r2SCAN meta-GGA gives CsNa₂Cl₃·2H₂O in C2/c, no. 15 a Pugh's ductility index (B/G) of 1.98, a longitudinal sound velocity of 3.73 km/s, a shear wave velocity of 2.05 km/s, an average acoustic velocity of 2.28 km/s, a Debye temperature (Θ_D) of 262 K and a minimum lattice thermal conductivity κ_min of 0.65 W/(m·K).
r²SCAN+rVV10 with HSE06 band edges gives Te on Cd's site in Cd4Te3S in Pmn21 (site 2a at 0 0.83 0.46) a (-1/-2) thermodynamic transition level above the valence band edge of 1.47 eV and a (-1/-2) thermodynamic transition level below the conduction band edge of 0.17 eV.
HSEsol gives Co₄AgNb in F4̄3m, no. 216 (remark: doubtful) a volume per atom of 12.9 Å3/atom.
HSE06 hybrid DFT predicts that a random alloy of B0.967Pd0.033N in P63/mmc (remark: The cell didn't keep the structure that is given, since its atoms moved up to 1.3 Å from their sites, the atoms of one kind of site moved 0.32 Å together and it was strained by 11%, so its values are those of a distorted form) has a calculated E_gap of 2.04 eV.
r2SCAN meta-GGA predicts that Au₅Cu₄Mg in P4/mmm, no. 123 has a compression modulus of 137 GPa.
r²SCAN+U gives PdFeSbO₆ in P3̄1c, no. 163 a ⟨q_Bader⟩(Fe) of 2.01 e, a ⟨q_Bader⟩(Pd) of 1.52 e, a ⟨q_Bader⟩(Sb) of 3.05 e and a ⟨q_Bader⟩(O) of -1.10 e.
When Y2O3 (Ia-3) is measured, the band gap is 5.5 eV (bixbyite) and the density is 5.01 g/cm³ (theoretical density). HSE06 hybrid DFT gives cubic Y₂O₃ a calculated direct gap E_g^dir of 5.72 eV, a D_calc of 5.05 g cm⁻³ and an energy above the convex hull of competing phases of -580 meV per atom.
r²SCAN+rVV10 gives PdCdRbBr₆ in C2, no. 5 a m_h* at 19° from [101̄] of 17 mₑ, a hole eff. mass (b direction) of 31 mₑ and a hole effective mass m_h* at 22° from the (100) normal of 43 mₑ.
HSE06+BSE gives C5N4 in R3c (at 3 GPa) a lowest direct exciton binding energy of 2.030 eV, an optical gap (lowest bright exciton) of 5.859 eV and an index of refraction at 589 nm (excitons included) of 1.759.
HSE06 hybrid DFT gives a neutral Ga-on-As antisite (site 2 of 4) in Ga3PAs2 in Pm (24-atom cell, from the pure elements) (remark: doubtful: it includes the strain energy of another functional's geometry) a formation energy E_f of 2.47 eV.
PET-MAD-S 1.6 (machine-learned potential) gives GeSiC in I41md a volume per atom of 13.9 Å3/atom.
r2SCAN meta-GGA predicts that NiLi₂P₂ in P4/mbm, no. 127 has a ρ × λ (worst axis) of 26.1 ×10⁻¹⁶ Ω m².
r2SCAN meta-GGA gives amorphous Co83Zr17 (remark: a learned potential made the glass; this method failed its lab check) a vibrational thermal conductivity at 300 K of 0.82 W/(m·K).
r2SCAN meta-GGA predicts that Zr3As2P in P-3m1 has a ρ × λ (worst axis) of 15.1 ×10⁻¹⁶ Ω m².
r²SCAN+U predicts that Mg30ZnSnO32 in P4/mmm has an enthalpy of formation of -2.89 eV atom⁻¹.
r2SCAN meta-GGA predicts that In₂PtNi₃Y₂ in P3m1, no. 156 has a 5s-projected electron count per In site in the occupied bands of 1.2, an indium 5s band centre (filled states only, Fermi level at zero) of -6.26 eV, a 5p-projected electron count per In site in the occupied bands of 2.3 and an indium 5p band centre (filled states only, Fermi level at zero) of -2.93 eV.
Boltzmann equation in r²SCAN+rVV10 gives Sr2Cu2ZrS5 in C2/m a wave-like tunneling fraction of the lattice thermal conductivity at 300 K from the Boltzmann transport equation with r2SCAN of 9.80 %, a κ_L anisotropy (max/min) at 300 K from the r²SCAN phonon BTE of 2.24, a worst-direction phonon thermal conductivity k_ph at 300 K (Boltzmann transport, r2SCAN) of 1.49 W/(m·K), a mean phonon Γ/ω at 300 K (r2SCAN BTE) of 3.40 %, an average κ_L at 300 K (BTE, r2SCAN) of 2.16 W/(m·K) and a mean phonon thermal conductivity κ_ph at 300 K and 20 nm grain size calculated using r2SCAN with van der Waals corrections of 1.28 W/(m·K).
r²SCAN+rVV10 with HSE06 band edges predicts that a film of zirconium monotelluride (101̄1) on lanthanum yttrium oxide (110) (remark: this method failed a lab check: a barrier's change between two metals on one substrate) has a barrier height Φ_Bn of 2.09 eV and a barrier height Φ_Bp of 4.26 eV.
r²SCAN+rVV10 predicts that MnSAt in Pmmn has a ⟨q_Bader⟩(Mn) of 1.23 e, a ⟨q_Bader⟩(S) of -0.95 e and a ⟨q_Bader⟩(At) of -0.28 e.
r2SCAN meta-GGA gives ordered Mg₀.₂₅Zn₀.₇₅Se in I4̄2m, no. 121 a square of the largest thickness-shear coupling factor k of 0.2 %, a thin-film piezo coefficient e31f (max.) of 0.07 C m⁻² and a maximum energy harvesting figure of merit of 0.1 GPa.
r2SCAN meta-GGA gives SnPtYLi in F4̄3m, no. 216 an enthalpy of formation of -0.99 eV atom⁻¹.
r2SCAN meta-GGA predicts that HfIr3Al2 in P4/mmm has a 5d-projected electron count per Hf site in the occupied bands of 3.0, a hafnium 5d band centre (filled states only, Fermi level at zero) of -3.14 eV, a 5d-projected electron count per Ir site in the occupied bands of 8.1, an iridium 5d band centre (filled states only, Fermi level at zero) of -3.32 eV, a 3p-projected electron count per Al site in the occupied bands of 2.2 and an aluminum 3p band centre (filled states only, Fermi level at zero) of -4.84 eV.
r²SCAN with HSE06 band edges predicts that C on O's site in Ba4Sb6O19 in I23 (site 24f at 0.02 0.29 0.66) has a N_unpaired (q = +4) of 0.00, a N_unpaired (q = +2) of 0.00, a N_unpaired (q = +1) of 1, a N_unpaired (q = 0) of 0.00 and a N_unpaired (q = -1) of 1.
r2SCAN meta-GGA predicts that Ir-193 Moessbauer spectrometry of Ir₉CoTi₂ in P4/mmm, no. 123 has a mean isomer shift δ with respect to metallic iridium of 0.62 mm/s.